{"compound": "211 MAX phase AlNb₂C", "method": "r²SCAN", "zero point swelling [% of volume]": 0.50, "volume at 300 K [Å³/atom]": 14.67, "density at 300 K [g/cm³]": 6.36, "static bulk modulus [GPa]": 184, "bulk modulus at 0 K [GPa]": 180, "bulk modulus at 300 K [GPa]": 178, "experimental value": "density 6.5 g/cm³ (theoretical density from lattice parameters), bulk modulus 165 GPa (sound velocities)"}
{"compound": "NiMgGe", "space_group": "Pnma", "method": "r²SCAN", "zero point swelling [% of volume]": 0.63, "volume at 300 K [Å³/atom]": 15.17, "density at 300 K [g/cm³]": 5.68, "static bulk modulus [GPa]": 106, "bulk modulus at 0 K [GPa]": 103, "bulk modulus at 300 K [GPa]": 100, "experimental value": "volume 15.25 Å³/atom (293 K, diffraction)"}
{"compound": "GeV4S8", "space_group": "F-43m", "method": "r²SCAN", "zero point swelling [% of volume]": 0.69, "volume at 300 K [Å³/atom]": 18.31, "density at 300 K [g/cm³]": 3.72, "static bulk modulus [GPa]": 63, "bulk modulus at 0 K [GPa]": 62, "bulk modulus at 300 K [GPa]": 61, "experimental value": "density 3.932 g/cm³ (cubic, calculated from X-ray cell), bulk modulus 105 GPa (give or take 4, at room temperature, by x-ray diffraction under pressure, on a powder)"}